Within a Pourbaix diagram (r²SCAN, with tabulated energies of ions and oxides), tetragonal GaRh<sub>4</sub>Mg<sub>2</sub>Ge in P4/mmm (pH: 7) is found to have a Pourbaix decomposition energy at pH 7 and 1.23 V of 3.40 eV per atom, an atomic fraction lost to dissolution or gas evolution at pH 7 and 1.23 V (excluding O and H) of 38 % and a V(O-containing solid products)/V(parent) at pH 7, E = 1.23 V of 1.4.
orthorhombic GaBiO<sub>3</sub> in Pcca (pH: 7) was studied in a Pourbaix diagram (r²SCAN, with tabulated energies of ions and oxides), where its Pourbaix decomposition energy at pH 7 and 1.23 V equals 0.02 eV per atom, its atomic fraction lost to dissolution or gas evolution at pH 7 and 1.23 V (excluding O and H) equals 0.00 % and its V(O-containing solid products)/V(parent) at pH 7, E = 1.23 V equals 1.0.
Within a Pourbaix diagram (r²SCAN, with tabulated energies of ions and oxides), chalcopyrite zinc germanium phosphide (pH: 7) is found to have a Pourbaix decomposition energy at pH 7 and 1.23 V of 6.34 eV per atom, an atomic fraction lost to dissolution or gas evolution at pH 7 and 1.23 V (excluding O and H) of 100 % and a V(O-containing solid products)/V(parent) at pH 7, E = 1.23 V of 0.0.